Simulation summary

Ba3Pd2Zn9 (Immm); r2SCAN meta-GGA; volume 22 Å³/atom
Sn2Si5GeC2 (Cm); r2SCAN meta-GGA; volume 18 Å³/atom
TiV2Ir5 (Pbam); r2SCAN meta-GGA; volume 14 Å³/atom
(H6IO6)(HSO4) (P-1); r2SCAN+rVV10; volume 10 Å³/atom; vs lab value: volume = 10.36 Å³/atom (diffraction)